{"compound": "CaYPd₂", "space_group": "P4/mmm, No. 123", "method": "r²SCAN", "Ca–Pd nearest-neighbor distance [Å]": 3.02, "Y–Pd nearest-neighbor distance [Å]": 3.02}
{"compound": "tetragonal lanthanum oxyfluoride", "system": "La vacancy (V_La), in the growth limit that most favours this defect", "method": "r2SCAN with HSE06 band edges", "defect formation energy of the +1 charge state for EF at the valence band edge [eV]": 3.87, "defect formation energy of the 0 charge state for EF at the valence band edge [eV]": 5.22, "defect formation energy of the -2 charge state for EF at the valence band edge [eV]": 8.47, "defect formation energy of the -3 charge state for EF at the valence band edge [eV]": 10.41}
{"compound": "CsRbNiCl₄", "space_group": "P2₁/m, No. 11", "method": "r2SCAN+U+rVV10 shifted to the HSE06 gap", "zero-frequency electronic refractive index": 1.67, "electronic dielectric constant": 2.78, "n at 589 nm": 1.69, "long-wavelength birefringence": 0.035, "birefringence (λ = 589 nm)": 0.041, "Abbe's number": 36}
{"compound": "Ba₃Al₂HfO₈", "space_group": "P3̄m1, No. 164", "method": "HSE06", "calculated band gap [eV]": 5.5}
{"compound": "K₂BaHg₂Se₄", "space_group": "C2/m, No. 12", "method": "r2SCAN+rVV10", "ΔHf [eV atom⁻¹]": -1.1}
{"compound": "Tl₂Te₃ (dithallium tritelluride)", "space_group": "Cc, No. 9", "system": "using the r2SCAN-rVV10 relaxed structure", "method": "QSGW", "calculated Eg (direct) [eV]": 1.25, "experimental value": "Tl2Te3 (C2/c): band gap 0.7 eV (single crystal, conductivity and Hall effect)"}
{"compound": "NbRhPt", "space_group": "Cmcm", "method": "r²SCAN", "calculated band gap [eV]": 0.0}
{"compound": "Pb5SnS5Se", "space_group": "P3m1", "system": "+1.2% biaxial strain in the (0001) plane", "method": "PBEsol", "lowest Γ-point phonon frequency excluding acoustic modes (imaginary reported as negative) [1/cm]": 28.21}